{"compound": "DyPdGa", "space_group": "Pnma", "method": "r²SCAN, quasi-harmonic to first order, at constant pressure, with the electrons' part, if any", "heat capacity at constant pressure at 300 K (r2SCAN) [J/(mol K)]": 75.3}
{"compound": "Ba2CoInO5", "space_group": "Imma", "method": "PET-OMat, harmonic, on a structure that the potential relaxed and DFT didn't", "upper edge divided by lower edge of the lowest-frequency gap in the phonon spectrum computed with a machine-learning force field (1 without a gap)": 1, "MLIP zero-point energy E_ZPE [meV atom⁻¹]": 45.9, "harmonic lattice entropy at 298 K from ML force field phonons [J/(mol K)]": 254.7}
{"compound": "AcOI", "space_group": "P4/nmm", "method": "PET-MAD, harmonic, on a structure that the potential relaxed and DFT didn't", "upper edge divided by lower edge of the lowest-frequency gap in the phonon spectrum computed with a machine-learning force field (1 without a gap)": 1.7, "MLIP zero-point energy E_ZPE [meV atom⁻¹]": 31.3, "harmonic lattice entropy at 298 K from ML force field phonons [J/(mol K)]": 114.6}
{"compound": "ZrPtSn", "space_group": "Pnma", "system": "element: Sn", "method": "PBEsol, harmonic", "ω_upper/ω_lower for the first phonon band gap (PBEsol, 1 if none)": 1, "phonon zero-point energy (ZPE) with the PBEsol functional [meV atom⁻¹]": 25.5, "vibrational entropy at 298 K (PBEsol) [J/(mol K)]": 115.8, "mean vibration frequency ⟨ω⟩ of tin atoms with the PBEsol functional [cm-1]": 160, "Sn-sublattice mean force constant with the PBEsol functional [N/m]": 207, "single-axis r.m.s. vibration amplitude of tin at 0 K calculated with the PBEsol functional [angstrom]": 0.0343}
{"compound": "NdRe6Si2", "space_group": "I4/mmm", "method": "PBEsol, quasi-harmonic to first order, at constant pressure", "C_p at 300 K (PBEsol) [J/(mol K)]": 211.5}
{"compound": "rock-salt CoO", "space_group": "Fm-3m", "measured": "standard entropy = 52.9 J/(mol K) (298 K), heat capacity = 55.2 J/(mol K) (298.15 K)", "method": "harmonic phonons (r²SCAN+U, with PBEsol+U's Born charges)", "high-to-low edge ratio of the lowest vibrational band gap in r2SCAN with a Hubbard U correction (1 if no gap exists)": 1, "E_ZPE (r²SCAN+U) [meV atom⁻¹]": 55.0, "r2SCAN+U vibrational entropy S_vib at 298 K [J/(mol K)]": 41.4, "phonon heat capacity at 298 K in the harmonic approximation (r2SCAN+U) [J/(mol K)]": 41.6}
{"compound": "Y3LuNi4Sb4", "space_group": "P-43m", "method": "PET-OMAD-S (machine-learned potential)", "directionally averaged linear coefficient of thermal expansion (CTE) at 300 K [×10⁻⁶ K⁻¹]": 11.41, "Grüneisen coefficient at a temperature of 300 K": 1.715, "heat capacity at 300 K under constant pressure [J/(mol K)]": 291.0, "S_298.15 [J/(mol K)]": 421.1}
{"compound": "rocksalt SrS", "space_group": "Fm-3m", "measured": "linear thermal expansion coefficient = 14 10⁻⁶/K (rock salt, 298 K), heat capacity = 48.7 J/(mol K) (298 K), standard entropy = 68.2 J/(mol K) (298.15 K, evaluated compilation)", "method": "PBEsol", "directionally averaged linear coefficient of thermal expansion (CTE) at 300 K [×10⁻⁶ K⁻¹]": 13.34, "Grüneisen coefficient at a temperature of 300 K": 1.450, "heat capacity at 300 K under constant pressure [J/(mol K)]": 48.10, "S_298.15 [J/(mol K)]": 67.92}
{"compound": "hcp Ru", "space_group": "P63/mmc", "measured": "linear thermal expansion coefficient = 6.7 10⁻⁶/K (polycrystal, 273 to 373 K), linear thermal expansion coefficient = 6.7 10⁻⁶/K (hcp, in the basal plane, 300 K), linear thermal expansion coefficient = 8.8 10⁻⁶/K (hexagonal, along c, 323 K), heat capacity = 24.2 J/(mol K) (298 K)", "method": "PET-OMAD-S (machine-learned potential)", "lowest ω_opt(Γ) (< 0 if imaginary) [cm-1]": 207.0, "directionally averaged linear coefficient of thermal expansion (CTE) at 300 K [×10⁻⁶ K⁻¹]": 5.768, "linear thermal expansivity normal to the c-axis at 300 K [×10⁻⁶ K⁻¹]": 3.927, "α_c at 300 K [×10⁻⁶ K⁻¹]": 9.448, "Grüneisen coefficient at a temperature of 300 K": 1.966, "heat capacity at 300 K under constant pressure [J/(mol K)]": 23.18}
{"compound": "U2OsC2", "space_group": "I4/mmm", "method": "PBEsol, quasi-harmonic to first order, at constant pressure", "C_p at 300 K (PBEsol) [J/(mol K)]": 110.5}
{"compound": "ordered In0.5Al0.5N", "space_group": "I-42d", "method": "PET-OMAD-S (machine-learned potential)", "lowest ω_opt(Γ) (< 0 if imaginary) [cm-1]": 134.6, "directionally averaged linear coefficient of thermal expansion (CTE) at 300 K [×10⁻⁶ K⁻¹]": 2.944, "Grüneisen coefficient at a temperature of 300 K": 0.623, "heat capacity at 300 K under constant pressure [J/(mol K)]": 35.42, "S_298.15 [J/(mol K)]": 34.20}
{"compound": "NiV2S4", "space_group": "C2/m", "system": "double counting: fixed, kelvin: 600", "method": "PBEsol+DMFT at 600 K with a fixed double counting", "magnetic-ion share of the DMFT DOS at the gap edge where that share is smaller (0 if gapless or if a wide band sets the gap) [%]": 0.0, "electronic heat capacity coefficient by DMFT [mJ/(mol K²)]": 43.4}